Q: What does DFT (r2SCAN) give for tetragonal F$_4$O$_5$Sr$_3$Ti$_2$ in I4/mmm?
A: The linear pressure coefficient of E$_g$ is 17.1 meV/GPa, the computed volumetric deformation potential of the energy gap is -1.94 eV, the computed direct band gap deformation potential ∂E$_g$,dir/∂ln V is -1.63 eV and the bulk modulus under hydrostatic loading is 113 GPa.

Task: estimate the DFT (r2SCAN) result for pyrite-type P$_2$Pt in Pa$\bar{3}$.
Answer: linear pressure coefficient of E$_g$ 30.8 meV/GPa, computed volumetric deformation potential of the energy gap -5.90 eV, computed direct band gap deformation potential ∂E$_g$,dir/∂ln V -3.55 eV and bulk modulus under hydrostatic loading 192 GPa

Q: What does DFT (r2SCAN) give for orthorhombic CuKS$_4$Y$_2$ in Cmcm?
A: The linear pressure coefficient of E$_g$ is -33.2 meV/GPa, the computed volumetric deformation potential of the energy gap is 1.91 eV, the computed direct band gap deformation potential ∂E$_g$,dir/∂ln V is 1.52 eV and the bulk modulus under hydrostatic loading is 57.5 GPa.

Task: estimate the r2SCAN+U result for monoclinic F$_8$GeNi$_2$ in C2/m.
Answer: linear pressure coefficient of E$_g$ 15.3 meV/GPa, computed volumetric deformation potential of the energy gap -1.33 eV, computed direct band gap deformation potential ∂E$_g$,dir/∂ln V -1.36 eV, d ln M/d ln V 0.02 and bulk modulus under hydrostatic loading 86.7 GPa

Q: What does DFT (r2SCAN) give for monoclinic BeGeNa$_2$O$_4$ in P2$_1$/c?
A: The linear pressure coefficient of E$_g$ is 62.9 meV/GPa, the computed volumetric deformation potential of the energy gap is -5.12 eV, the computed direct band gap deformation potential ∂E$_g$,dir/∂ln V is -4.69 eV and the bulk modulus under hydrostatic loading is 81.4 GPa.

Task: estimate the DFT (r2SCAN) result for trigonal Ca$_4$O$_9$V$_2$ in P$\bar{3}$c1.
Answer: linear pressure coefficient of E$_g$ 20.0 meV/GPa, computed volumetric deformation potential of the energy gap -2.49 eV, computed direct band gap deformation potential ∂E$_g$,dir/∂ln V -2.52 eV and bulk modulus under hydrostatic loading 125 GPa

Q: What does DFT (r2SCAN) give for rhombohedral AuRhS$_2$ in R$\bar{3}$m?
A: The linear pressure coefficient of E$_g$ is -3.1 meV/GPa, the computed volumetric deformation potential of the energy gap is 0.33 eV, the computed direct band gap deformation potential ∂E$_g$,dir/∂ln V is 0.26 eV and the bulk modulus under hydrostatic loading is 107 GPa.

Task: estimate the DFT (r2SCAN) result for CaTiSb(PO4)3 in R3c.
Answer: linear pressure coefficient of E$_g$ 13.2 meV/GPa, computed volumetric deformation potential of the energy gap -1.10 eV and bulk modulus under hydrostatic loading 83.9 GPa

Task: estimate the DFT (r2SCAN) result for rhombohedral AlLu$_3$O$_6$ in R$\bar{3}$.
Answer: linear pressure coefficient of E$_g$ 29.2 meV/GPa, computed volumetric deformation potential of the energy gap -5.15 eV, computed direct band gap deformation potential ∂E$_g$,dir/∂ln V -5.39 eV and bulk modulus under hydrostatic loading 176 GPa

Q: What does r2SCAN+rVV10 give for cubic ordered In$_{0.75}$Ga$_{0.25}$Sb in P$\bar{4}$3m?
A: The linear pressure coefficient of E$_g$ is 129 meV/GPa, the computed volumetric deformation potential of the energy gap is -6.07 eV, the computed direct band gap deformation potential ∂E$_g$,dir/∂ln V is -6.07 eV and the bulk modulus under hydrostatic loading is 47.1 GPa.

Task: estimate the DFT (r2SCAN) result for hexagonal AcAgO$_2$ in P6$_3$/mmc.
Answer: linear pressure coefficient of E$_g$ 25.3 meV/GPa, computed volumetric deformation potential of the energy gap -2.28 eV, computed direct band gap deformation potential ∂E$_g$,dir/∂ln V -3.77 eV and bulk modulus under hydrostatic loading 90.1 GPa

Task: estimate the DFT (r2SCAN) result for tetragonal O$_3$W in P4/nmm.
Answer: linear pressure coefficient of E$_g$ 5.1 meV/GPa, computed volumetric deformation potential of the energy gap -0.77 eV, computed direct band gap deformation potential ∂E$_g$,dir/∂ln V -0.88 eV and bulk modulus under hydrostatic loading 150 GPa
As measured, O3W (P21/c) has a bulk modulus of 27 GPa.

Q: What does r2SCAN+U give for Mg3ZnV8O16 in C2?
A: The linear pressure coefficient of E$_g$ is -7.4 meV/GPa, the computed volumetric deformation potential of the energy gap is 1.33 eV, the d ln M/d ln V is 0.25 and the bulk modulus under hydrostatic loading is 179 GPa.

Q: What does DFT (r2SCAN) give for garnet-type Na$_{1.5}$Li$_{1.5}$ScF$_6$?
A: The linear pressure coefficient of E$_g$ is 30.8 meV/GPa, the computed volumetric deformation potential of the energy gap is -1.39 eV and the bulk modulus under hydrostatic loading is 45.1 GPa.

Task: estimate the r2SCAN+rVV10 result for monoclinic C$_2$H$_{10}$MgN$_8$O$_4$ in P2$_1$/c.
Answer: linear pressure coefficient of E$_g$ -19.6 meV/GPa, computed volumetric deformation potential of the energy gap 0.44 eV, computed direct band gap deformation potential ∂E$_g$,dir/∂ln V 0.59 eV and bulk modulus under hydrostatic loading 22.5 GPa

Q: What does r2SCAN+rVV10 give for triclinic IrPdSe$_6$ in P$\bar{1}$?
A: The linear pressure coefficient of E$_g$ is -81.2 meV/GPa, the computed volumetric deformation potential of the energy gap is 2.45 eV, the computed direct band gap deformation potential ∂E$_g$,dir/∂ln V is 2.15 eV, the d ln M/d ln V is 1.89 and the bulk modulus under hydrostatic loading is 30.1 GPa.

Task: estimate the r2SCAN+rVV10 result for BiCe₂Rb₃Se₆ in C2/m, monoclinic.
Answer: linear pressure coefficient of E$_g$ -15.0 meV/GPa, computed volumetric deformation potential of the energy gap 0.56 eV, computed direct band gap deformation potential ∂E$_g$,dir/∂ln V 0.54 eV, d ln M/d ln V 0.07 and bulk modulus under hydrostatic loading 37.2 GPa

Task: estimate the DFT (r2SCAN) result for orthorhombic La$_2$O$_4$Sr in Pnma.
Answer: linear pressure coefficient of E$_g$ -35.6 meV/GPa, computed volumetric deformation potential of the energy gap 2.79 eV and bulk modulus under hydrostatic loading 78.5 GPa

Q: What does DFT (r2SCAN) give for trigonal Ba$_3$Hf$_2$O$_9$Zr in P$\bar{3}$m1?
A: The linear pressure coefficient of E$_g$ is 15.0 meV/GPa, the computed volumetric deformation potential of the energy gap is -2.53 eV, the computed direct band gap deformation potential ∂E$_g$,dir/∂ln V is -1.16 eV and the bulk modulus under hydrostatic loading is 169 GPa.

Q: What does r2SCAN+rVV10 give for monoclinic Fe$_2$S$_3$V in P2$_1$/m?
A: The linear pressure coefficient of E$_g$ is -36.8 meV/GPa, the computed volumetric deformation potential of the energy gap is 1.03 eV, the computed direct band gap deformation potential ∂E$_g$,dir/∂ln V is 1.03 eV, the d ln M/d ln V is 0.27 and the bulk modulus under hydrostatic loading is 28.0 GPa.

Q: What does r2SCAN+rVV10 give for orthorhombic BaBi$_2$MgSr in Cmc2$_1$?
A: The linear pressure coefficient of E$_g$ is -129 meV/GPa, the computed volumetric deformation potential of the energy gap is 3.67 eV and the bulk modulus under hydrostatic loading is 28.6 GPa.

Task: estimate the DFT (r2SCAN) result for orthorhombic O$_4$PRb$_3$ in Pnma.
Answer: linear pressure coefficient of E$_g$ 128 meV/GPa, computed volumetric deformation potential of the energy gap -4.82 eV, computed direct band gap deformation potential ∂E$_g$,dir/∂ln V -4.69 eV and bulk modulus under hydrostatic loading 37.8 GPa

Q: What does DFT (r2SCAN) give for CaAg2MgF6 in P21/c?
A: The linear pressure coefficient of E$_g$ is 6.5 meV/GPa, the computed volumetric deformation potential of the energy gap is -0.53 eV, the computed direct band gap deformation potential ∂E$_g$,dir/∂ln V is -0.65 eV and the bulk modulus under hydrostatic loading is 81.8 GPa.

Q: What does r2SCAN+rVV10 give for orthorhombic C$_8$H$_5$KO$_4$ in Pca2$_1$?
A: The linear pressure coefficient of E$_g$ is -18.2 meV/GPa, the computed volumetric deformation potential of the energy gap is 0.28 eV, the computed direct band gap deformation potential ∂E$_g$,dir/∂ln V is 0.28 eV and the bulk modulus under hydrostatic loading is 15.3 GPa.

Q: What does DFT (r2SCAN) give for rhombohedral N$_3$Na in R$\bar{3}$m?
A: The linear pressure coefficient of E$_g$ is -50.7 meV/GPa, the computed volumetric deformation potential of the energy gap is 1.31 eV, the computed direct band gap deformation potential ∂E$_g$,dir/∂ln V is 0.79 eV and the bulk modulus under hydrostatic loading is 25.8 GPa.
Experimentally, N3Na (C2/m) has a bulk modulus of 17.56 GPa (equation of state).

Q: What does DFT (r2SCAN) give for monoclinic HKO$_7$S$_2$ in P2$_1$/c?
A: The linear pressure coefficient of E$_g$ is 126 meV/GPa, the computed volumetric deformation potential of the energy gap is -2.08 eV, the computed direct band gap deformation potential ∂E$_g$,dir/∂ln V is -2.18 eV and the bulk modulus under hydrostatic loading is 16.6 GPa.

Task: estimate the DFT (r2SCAN) result for tetragonal Na$_2$O$_{12}$SrV$_4$ in P4/nbm.
Answer: linear pressure coefficient of E$_g$ -11.4 meV/GPa, computed volumetric deformation potential of the energy gap 0.50 eV, computed direct band gap deformation potential ∂E$_g$,dir/∂ln V 0.55 eV and bulk modulus under hydrostatic loading 44.1 GPa

Q: What does DFT (r2SCAN) give for monoclinic Al$_2$CaO$_8$Si$_2$ in P2$_1$?
A: The linear pressure coefficient of E$_g$ is 61.5 meV/GPa, the computed volumetric deformation potential of the energy gap is -4.69 eV, the computed direct band gap deformation potential ∂E$_g$,dir/∂ln V is -4.69 eV and the bulk modulus under hydrostatic loading is 76.2 GPa.
When Al2CaO8Si2 (anorthite P-1) is measured, the bulk modulus is 83.3 GPa (single crystal, isothermal, K' fixed at 4, Al-Si order parameter 0.92, single-crystal X-ray diffraction).

Task: estimate the r2SCAN+U result for orthorhombic AlCr$_2$O$_7$Sr$_2$Y in Ima2.
Answer: linear pressure coefficient of E$_g$ -15.8 meV/GPa, computed volumetric deformation potential of the energy gap 1.72 eV, computed direct band gap deformation potential ∂E$_g$,dir/∂ln V 1.63 eV, d ln M/d ln V 0.43 and bulk modulus under hydrostatic loading 109 GPa

Q: What does DFT (r2SCAN) give for trigonal ordered Sr$_{0.5}$Ca$_{0.5}$CuAs in P$\bar{3}$m1?
A: The linear pressure coefficient of E$_g$ is -2.3 meV/GPa, the computed volumetric deformation potential of the energy gap is 0.15 eV, the computed direct band gap deformation potential ∂E$_g$,dir/∂ln V is -4.77 eV and the bulk modulus under hydrostatic loading is 64.5 GPa.

Q: What does DFT (r2SCAN) give for monoclinic BiO$_4$Ta in Cm?
A: The linear pressure coefficient of E$_g$ is -39.0 meV/GPa, the computed volumetric deformation potential of the energy gap is 3.75 eV and the bulk modulus under hydrostatic loading is 96.1 GPa.

Q: What does r2SCAN+rVV10 give for triclinic CuAl(SO$_4$)$_2$Cl·14H$_2$O in P$\bar{1}$?
A: The linear pressure coefficient of E$_g$ is -41.8 meV/GPa, the computed volumetric deformation potential of the energy gap is 1.36 eV, the computed direct band gap deformation potential ∂E$_g$,dir/∂ln V is 1.33 eV and the bulk modulus under hydrostatic loading is 32.7 GPa.